{"compound": "La4B6O15", "space_group": "C2/c", "method": "HSE06", "calculated least direct gap [eV]": 6.72, "calculated band gap with spin-orbit coupling [eV]": 6.53}
{"compound": "orthorhombic PtSi", "method": "r2SCAN", "volume [Å³/atom]": 15.1, "observed": "volume 14.95 Å³/atom (diffraction)"}
{"compound": "Na2AgP", "space_group": "Cmcm", "system": "cadmium replacing sodium, 1 out of 16", "method": "r2SCAN+rVV10", "calculated widest gap near the Fermi level [eV]": 0.303, "calculated gap between filled and empty levels [eV]": 0.000}
{"compound": "HfSn2S2Se4", "space_group": "Cm", "method": "optPBE-vdW", "electron effective mass [m_e]": 0.95}